B2 PdCu (Pm-3m), -2% uniaxial strain along [110]
functional: MACE-MPA-0 (machine-learned potential)
volume: 13.8 Å³ per atom
measured: unstrained PdCu (Pm-3m): volume = 13.34 Å³/atom (diffraction)

monoclinic NaSb3O7 (Pc)
functional: a learned potential, on a structure that the potential relaxed and DFT didn't
volume by a learned potential, on a structure that it relaxed and DFT didn't: 12.08 Å³ per atom
formation energy by a learned potential, on a structure that it relaxed and DFT didn't: -1.657 eV per atom
energy above rivals by a learned potential, on a structure that it relaxed and DFT didn't: 69 meV per atom

Rb2KCrO4 (C2/m)
functional: r²SCAN+U
volume: 18.9 Å³ per atom

cubic AgBiS2 (Fd-3m)
functional: PBE
volume: 22.7 Å³ per atom
measured: AgBiS2 (P-3m1): volume = 22.79 Å³/atom (diffraction)

cubic CuS (F-43m)
functional: r²SCAN+rVV10
net moment: 0.00 μB per atom

zinc-blende ZnS, at a pressure of 7.5 GPa
functional: GW (G0W0@PBE)
calculated band gap: 3.77 eV
measured: ZnS (sphalerite, F-43m) at ambient pressure: band gap = 3.6 eV (at Γ)

orthorhombic ThCuTlPo3 (Cmcm)
functional: r²SCAN+rVV10
density: 9.32 g/cm³
cohesive energy: 3.97 eV/atom

triclinic TiGe2TeF6 (P1)
functional: r²SCAN+D4
energy of formation: -2.41 eV per atom

rhombohedral Y2Zn17 (R-3m)
functional: r2SCAN
width of the hyperbolic range of photon energy: 0.00 eV
chroma C*: 6
lightness L*: 82
redness a*: 1
yellowness b*: -6
least plasma energy over polarisations: 4.38 eV

cubic IrZn (Pm-3m)
functional: r2SCAN
shear modulus: 91 GPa
Young's modulus: 241 GPa

rhombohedral LaInO3 (R3c)
functional: HSE06
calculated band gap: 4.37 eV

cristobalite-type BPO4, +1.5% (110) biaxial strain
functional: MACE-MPA-0 (machine-learned potential)
energy relative to the unstrained cell: 2.515 meV/atom
mean in-plane stress, positive in tension: 2.382 GPa